In experiments on Ru (P63/mmc) at ambient pressure, the heat capacity is 24.2 J/(mol K) (298 K). In experiments on Ru (hcp, P63/mmc) at ambient pressure, the linear thermal expansion coefficient is 6.4 10⁻⁶/K and the linear thermal expansion coefficient is 6.7 10⁻⁶/K (in the basal plane, 300 K). In experiments on Ru (hexagonal, P63/mmc) at ambient pressure, the linear thermal expansion coefficient is 8.8 10⁻⁶/K (along c, 323 K).
Task: estimate the PET-OMAD-S (machine-learned potential) result for hcp Ru (No. 194) (P = 1.5 GPa).
Answer: frequency of the lowest Γ-point optical mode (negative values denote imaginary frequencies) 208.6 cm-1, mean coefficient of linear thermal expansion at T = 300 K 5.704 ×10⁻⁶ K⁻¹, in-plane (⊥ c) coefficient of linear thermal expansion at 300 K 3.954 ×10⁻⁶ K⁻¹, linear thermal expansion coefficient parallel to the c axis at 300 K 9.204 ×10⁻⁶ K⁻¹, Grüneisen parameter at 300 K 1.975 and constant-pressure heat capacity at 300 K 23.14 J/(mol K)

Q: What does PET-OMAD-S (machine-learned potential) give for Ta2AlB6 (R-3m)?
A: The mean coefficient of linear thermal expansion at T = 300 K is 7.474 ×10⁻⁶ K⁻¹, the Grüneisen parameter at 300 K is 1.722, the constant-pressure heat capacity at 300 K is 150.03 J/(mol K) and the entropy (298.15 K) is 135.81 J/(mol K).

Q: What does PET-OMAD-S (machine-learned potential) give for Pb₂SnS₃ (No. 164)?
A: The frequency of the lowest Γ-point optical mode (negative values denote imaginary frequencies) is 44.84 cm-1, the mean coefficient of linear thermal expansion at T = 300 K is 28.82 ×10⁻⁶ K⁻¹, the in-plane (⊥ c) coefficient of linear thermal expansion at 300 K is 31.09 ×10⁻⁶ K⁻¹, the linear thermal expansion coefficient parallel to the c axis at 300 K is 24.28 ×10⁻⁶ K⁻¹, the Grüneisen parameter at 300 K is 2.838 and the constant-pressure heat capacity at 300 K is 156.12 J/(mol K).

Task: estimate the PET-OMAD-S (machine-learned potential) result for LiRhAl₂ (No. 225).
Answer: frequency of the lowest Γ-point optical mode (negative values denote imaginary frequencies) 209.9 cm-1, mean coefficient of linear thermal expansion at T = 300 K 12.36 ×10⁻⁶ K⁻¹, Grüneisen parameter at 300 K 1.613, constant-pressure heat capacity at 300 K 87.36 J/(mol K) and entropy (298.15 K) 94.44 J/(mol K)

Task: estimate the PET-MAD, harmonic, at constant volume, on a structure that the potential relaxed and DFT didn't result for Hf₃ZnC₂ (No. 164).
Answer: MLIP harmonic C_V(298 K) 124.2 J/(mol K)

Experimentally, AlP (F-43m) has a linear thermal expansion coefficient of 4.5 10⁻⁶/K (300 K), a heat capacity of 42 J/(mol K) (zincblende, 298.15 K) and a standard entropy of 47.3 J/(mol K) (zincblende, 298.15 K).
Q: What does DFT-LDA give for zinc-blende AlP (F-43m)?
A: The mean coefficient of linear thermal expansion at T = 300 K is 2.718 ×10⁻⁶ K⁻¹, the Grüneisen parameter at 300 K is 0.432, the constant-pressure heat capacity at 300 K is 41.14 J/(mol K) and the entropy (298.15 K) is 42.14 J/(mol K).

When TaB (Cmcm) is measured, the heat capacity is 47.34 J/(mol K) (CrB type).
Q: What does PBEsol, quasi-harmonic to first order, at constant pressure give for CrB-type TaB?
A: The molar heat capacity C_p at 300 K using the PBEsol functional is 37.8 J/(mol K).

Task: estimate the a learned potential, harmonic, at constant volume, on a structure that the potential relaxed and DFT didn't result for Be2AlF7 (C2/m).
Answer: MLIP harmonic C_V(298 K) 170 J/(mol K)

Q: What does GGA-PBEsol give for VFe₂Al (No. 225)?
A: The frequency of the lowest Γ-point optical mode (negative values denote imaginary frequencies) is 236.7 cm-1, the mean coefficient of linear thermal expansion at T = 300 K is 7.433 ×10⁻⁶ K⁻¹, the Grüneisen parameter at 300 K is 1.679, the constant-pressure heat capacity at 300 K is 86.92 J/(mol K) and the entropy (298.15 K) is 82.72 J/(mol K).

Q: What does GGA-PBEsol give for Rb₃NbO₈ (No. 121)?
A: The frequency of the lowest Γ-point optical mode (negative values denote imaginary frequencies) is 32.98 cm-1, the mean coefficient of linear thermal expansion at T = 300 K is 37.42 ×10⁻⁶ K⁻¹, the Grüneisen parameter at 300 K is 1.719, the constant-pressure heat capacity at 300 K is 254.4 J/(mol K) and the entropy (298.15 K) is 343.4 J/(mol K).

In experiments on SiC (phase not stated), the standard entropy is 16.61 J/(mol K) (298.15 K).
Task: estimate the GGA-PBEsol result for SiC (P3m1).
Answer: entropy (298.15 K) 16.676 J/(mol K)

Task: estimate the a learned potential, quasi-harmonic to first order, at constant pressure, on a structure that the potential relaxed and DFT didn't result for Sc₃Mo₂Sn₃Si (No. 193).
Answer: constant-pressure heat capacity at 300 K from a machine-learning potential 210.6 J/(mol K)

Experimentally, Ge (Fd-3m) has a linear thermal expansion coefficient of 6.1 10⁻⁶/K (273 to 373 K), a linear thermal expansion coefficient of 5.8 10⁻⁶/K (p-type), a Grüneisen parameter of 0.76 (high-temperature value, thermal expansion) and a heat capacity of 22.5 J/(mol K) (historical 1886 measurement). Experimentally, Ge (diamond cubic, Fd-3m) has a linear thermal expansion coefficient of 5.7 10⁻⁶/K (298 K).
Task: estimate the GGA-PBEsol result for hexagonal-diamond Ge (P63/mmc).
Answer: frequency of the lowest Γ-point optical mode (negative values denote imaginary frequencies) 41.57 cm-1, mean coefficient of linear thermal expansion at T = 300 K 5.850 ×10⁻⁶ K⁻¹, in-plane (⊥ c) coefficient of linear thermal expansion at 300 K 5.620 ×10⁻⁶ K⁻¹, linear thermal expansion coefficient parallel to the c axis at 300 K 6.309 ×10⁻⁶ K⁻¹, Grüneisen parameter at 300 K 0.710 and constant-pressure heat capacity at 300 K 23.20 J/(mol K)

In experiments on Sr (Fm-3m), the linear thermal expansion coefficient is 22.5 10⁻⁶/K (298 K, CRC Handbook value), the Grüneisen parameter is 1.1 (fcc, 293 K), the heat capacity is 26.8 J/(mol K) (298 K) and the standard entropy is 52 J/(mol K) (298 K).
Q: What does GGA-PBEsol give for Sr (No. 225)?
A: The mean coefficient of linear thermal expansion at T = 300 K is 21.87 ×10⁻⁶ K⁻¹, the Grüneisen parameter at 300 K is 1.033, the constant-pressure heat capacity at 300 K is 25.18 J/(mol K) and the entropy (298.15 K) is 52.83 J/(mol K).

Q: What does r²SCAN, harmonic give for Rh₂CuSi (No. 225)?
A: The ω_upper/ω_lower of the lowest phonon gap (r2SCAN, 1 if none) is 1, the r2SCAN zero-point vibrational energy is 37.4 meV per atom and the vibrational entropy S_vib at 298 K (r2SCAN) is 114.8 J/(mol K).

Task: estimate the PET-OMAD, harmonic (on a structure that the potential relaxed and DFT didn't) result for ScMoC2 (P63/mmc).
Answer: upper-to-lower edge frequency ratio of the lowest phonon band gap (machine-learning potential, 1 if no gap) 1.32, zero-point vibrational energy (ZPVE) from a machine-learning interatomic potential 78.6 meV per atom, MLIP vibrational entropy S_vib at 298 K 56.4 J/(mol K) and MLIP harmonic C_V(298 K) 70.4 J/(mol K)

Experimentally, PbF2 (Fm-3m) has a heat capacity of 74.28 J/(mol K) (fluorite, 300 K).
Task: estimate the PBEsol, harmonic, at constant volume result for PbF₂ (No. 225).
Answer: PBEsol harmonic phonon heat capacity C_V at 298 K 70.8 J/(mol K)

Q: What does PBEsol, harmonic give for NbTcTe (No. 216) (element: Te)?
A: The PBEsol first phonon gap edge ratio (upper/lower, 1 if gapless) is 1, the ZPE (PBEsol) is 33.4 meV per atom, the S_vib (298 K, PBEsol) is 92.4 J/(mol K), the PBEsol harmonic phonon heat capacity C_V at 298 K is 69.9 J/(mol K), the average Te vibrational frequency (PBEsol) is 156 cm-1 and the one-dimensional root mean square displacement of tellurium atoms at 298 K (PBEsol) is 0.062 angstrom.

As measured, ZnSe (F-43m) has a linear thermal expansion coefficient of 7.1 10⁻⁶/K (273 K), a Grüneisen parameter of 0 (zincblende, low-temperature limit, from thermal expansion), a heat capacity of 49 J/(mol K) (300 K) and a standard entropy of 16.8 cal/(mol K) (298 K).
Task: estimate the GGA-PBEsol result for zinc-blende ZnSe (F-43m).
Answer: mean coefficient of linear thermal expansion at T = 300 K 7.316 ×10⁻⁶ K⁻¹, Grüneisen parameter at 300 K 0.821, constant-pressure heat capacity at 300 K 47.54 J/(mol K) and entropy (298.15 K) 72.32 J/(mol K)

Q: What does PBEsol, harmonic give for CsCuO (No. 139)?
A: The PBEsol first phonon gap edge ratio (upper/lower, 1 if gapless) is 1.06, the ZPE (PBEsol) is 38.3 meV per atom, the S_vib (298 K, PBEsol) is 113.7 J/(mol K) and the PBEsol harmonic phonon heat capacity C_V at 298 K is 66.0 J/(mol K).

Task: estimate the PBEsol+DMFT at 600 K result for LaPdO3 (R-3) (double counting: following, kelvin: 600).
Answer: share of the density of states projected onto magnetic ions at the poorer gap edge in dynamical mean-field theory (0 if there is no gap or a wide band sets it) 0.0 % and electronic heat capacity coefficient by DMFT 23.5 mJ/(mol K²)

Task: estimate the PET-OMAD-S (machine-learned potential) result for Mg₄PbSi (No. 123).
Answer: mean coefficient of linear thermal expansion at T = 300 K 18.33 ×10⁻⁶ K⁻¹, Grüneisen parameter at 300 K 1.518, constant-pressure heat capacity at 300 K 142.98 J/(mol K) and entropy (298.15 K) 193.14 J/(mol K)

Task: estimate the a learned potential, harmonic, on a structure that the potential relaxed and DFT didn't result for Na₂ZnTiSe₄ (No. 121) (element: Na).
Answer: upper-to-lower edge frequency ratio of the lowest phonon band gap (machine-learning potential, 1 if no gap) 1.07, zero-point vibrational energy (ZPVE) from a machine-learning interatomic potential 26.6 meV per atom, MLIP vibrational entropy S_vib at 298 K 312.0 J/(mol K), MLIP-predicted mean sodium phonon frequency 111 cm-1 and single-axis rms vibrational amplitude of sodium at 298 K with a machine learning interatomic potential 0.198 angstrom

Q: What does self-consistent phonons (a learned potential corrected by r²SCAN, on DFT's structure as the potential relaxed it when warm) give for Cs₄Li₃F₇ (No. 150) (temperature: 300)?
A: The S_vib (300 K, SCPH, r2SCAN-corrected MLIP) is 479 J/(mol K), the dynamical stabilization temperature (SCPH, r2SCAN-corrected potential) is 0.0 K and the lattice anharmonicity σ at 300 K (SCPH with an r²SCAN-corrected force field, zero-point effects omitted) is 0.35.